First-principles data

Q: What does DFT-PBEsol give for tetragonal PtCuAl2 intermetallic in P4/mmm (remark: without LO-TO splitting)?
A: The highest zone-center phonon is 321 cm⁻¹.

Q: What does PET-OMAD-S (machine-learned potential) give for tetragonal C1 Hf1 N2 Ti2 in I4/mmm (remark: without LO-TO splitting)?
A: The highest zone-center phonon is 668 cm⁻¹.

Q: What does DFT-PBEsol give for tetragonal As1 Ga1 In1 Sb1 in P4mm (remark: without LO-TO splitting)?
A: The highest zone-center phonon is 203 cm⁻¹.

Task: estimate the PET-OMAD-S (machine-learned potential) result for α-CsCl in Pm-3m (at 6 GPa) (remark: without LO-TO splitting).
Answer: highest zone-center phonon 154 cm⁻¹
Experimentally, CsCl (Pm-3m) has a highest zone-centre phonon of 101 cm⁻¹ (film, far-infrared transmission).

Q: What does DFT-PBEsol give for cubic VNb intermetallic in Pm-3m (remark: without LO-TO splitting)?
A: The highest zone-center phonon is 246 cm⁻¹.

Task: estimate the PET-OMAD-S (machine-learned potential) result for the zinc oxide ZnO (remark: without LO-TO splitting).
Answer: highest zone-center phonon 524 cm⁻¹
Experimentally, ZnO (P63mc) has a highest zone-centre phonon of 552 cm⁻¹ (the silent B1 mode, at 10 K, by inelastic neutron scattering, on a single crystal).

Task: estimate the DFT-PBEsol result for tetragonal indium gallium aluminum phosphide InGa2AlP4 in I-42m (remark: without LO-TO splitting).
Answer: highest zone-center phonon 445 cm⁻¹

Q: What does DFT-PBEsol give for cubic Be5Co intermetallic in F-43m (remark: without LO-TO splitting)?
A: The highest zone-center phonon is 994 cm⁻¹.

Q: What does DFT (r2SCAN) give for WTa2Pt in P4/mmm (remark: without LO-TO splitting)?
A: The highest zone-center phonon is 189 cm⁻¹.

Q: What does PET-OMAD-S (machine-learned potential) give for CaF2 in Fm-3m (at 8 GPa) (remark: without LO-TO splitting)?
A: The highest zone-center phonon is 360 cm⁻¹.
In the lab, CaF2 (fluorite, Fm-3m) at ambient pressure shows a highest zone-centre phonon of 320 cm⁻¹ (Raman spectroscopy).

Task: estimate the DFT-PBEsol result for wurtzite BeO (remark: without LO-TO splitting).
Answer: highest zone-center phonon 871 cm⁻¹
Experimentally, it has a highest zone-centre phonon of 1097 cm⁻¹ (bromellite, Raman).

Q: What does DFT-PBEsol give for tetragonal Al2 As2 In1 P1 in I-4m2 (-0.75% biaxial strain in the (001) plane) (remark: without LO-TO splitting)?
A: The highest zone-center phonon is 402 cm⁻¹.

Q: What does DFT (LDA) give for rocksalt NaBr (at 2 GPa) (remark: without LO-TO splitting)?
A: The highest zone-center phonon is 181 cm⁻¹.
Experiment gives NaBr (Fm-3m) a highest zone-centre phonon of 135 cm⁻¹ (film, far-infrared transmission).

Task: estimate the DFT (r2SCAN) result for tetragonal titanium molybdenum carbide TiMoC in I-4m2 (remark: without LO-TO splitting).
Answer: highest zone-center phonon 755 cm⁻¹

Task: estimate the DFT (r2SCAN) result for hexagonal AuAg2Sn intermetallic in P-6m2 (remark: without LO-TO splitting).
Answer: highest zone-center phonon 150 cm⁻¹

Q: What does PET-OMAD-S (machine-learned potential) give for wurtzite ZnSe (remark: without LO-TO splitting)?
A: The highest zone-center phonon is 213 cm⁻¹.
Experiment gives ZnSe (zinc blende, F-43m) a highest zone-centre phonon of 205 cm⁻¹ (powder, 300 K, Raman scattering).

Q: What does PET-OMat-S (machine-learned potential) give for tetragonal lead scandium tin oxide PbSc2SnO6 in P4/mmm (remark: without LO-TO splitting)?
A: The highest zone-center phonon is 655 cm⁻¹.

Q: What does DFT-PBEsol give for tetragonal NiCu intermetallic in P4/mmm (on the lattice of IrCu) (remark: without LO-TO splitting)?
A: The highest zone-center phonon is 192 cm⁻¹.

Task: estimate the AM05 result for cubic AuY intermetallic in Pm-3m (on the lattice of MgY) (remark: without LO-TO splitting).
Answer: highest zone-center phonon 37 cm⁻¹

Task: estimate the DFT-PBE result for orthorhombic titanium tantalum germanide TiTaGe2 in Amm2 (remark: without LO-TO splitting).
Answer: highest zone-center phonon 302 cm⁻¹

Q: What does DFT-PBEsol give for trigonal Cd1 Se2 Te1 Zn2 in P3m1 (remark: without LO-TO splitting)?
A: The highest zone-center phonon is 225 cm⁻¹.

Task: estimate the PET-OMAD-S (machine-learned potential) result for trigonal Ga1 H1 Si1 Sr1 in P3m1 (remark: without LO-TO splitting).
Answer: highest zone-center phonon 1081 cm⁻¹

Q: What does DFT-PBEsol give for trigonal Al2 C1 N1 Nb4 in P-3m1 (remark: without LO-TO splitting)?
A: The highest zone-center phonon is 660 cm⁻¹.

Q: What does MACE-MPA-0+D3(BJ) (machine-learned potential) give for trigonal ordered GaP0.5As0.5 in P3m1 (+1.6% biaxial strain in the (0001) plane) (remark: without LO-TO splitting)?
A: The highest zone-center phonon is 332 cm⁻¹.

Q: What does DFT-PBEsol give for hexagonal zirconium ruthenium niobium nitride ZrRuNb2N4 in P-6m2 (remark: without LO-TO splitting)?
A: The highest zone-center phonon is 648 cm⁻¹.

Q: What does DFT-PBE give for D022 VAl3 in I4/mmm (-2.4% uniaxial strain along [110], other dimensions held) (remark: without LO-TO splitting)?
A: The highest zone-center phonon is 422 cm⁻¹.

Task: estimate the PET-OMAD-S (machine-learned potential) result for hexagonal Li3Sb (remark: without LO-TO splitting).
Answer: highest zone-center phonon 424 cm⁻¹

Q: What does DFT-PBEsol give for O3-NaRhO2 (remark: without LO-TO splitting)?
A: The highest zone-center phonon is 517 cm⁻¹.

Task: estimate the DFT (r2SCAN) result for monoclinic Ge1 O5 Y2 in C2/c (remark: without LO-TO splitting).
Answer: highest zone-center phonon 821 cm⁻¹

Q: What does DFT-PBEsol give for tetragonal NiRhAl2 intermetallic in P4/mmm (remark: without LO-TO splitting)?
A: The highest zone-center phonon is 360 cm⁻¹.

Q: What does DFT-PBEsol give for rhombohedral C1 Nb1 S1 V1 in R3m (remark: without LO-TO splitting)?
A: The highest zone-center phonon is 676 cm⁻¹.

Task: estimate the PET-OMat-S (machine-learned potential) result for ZnGeN2 in R-3m (remark: without LO-TO splitting).
Answer: highest zone-center phonon 594 cm⁻¹
Experimentally, ZnGeN2 (Pna21) has a highest zone-centre phonon of 785.9 cm⁻¹ (single crystal, polarized micro-Raman).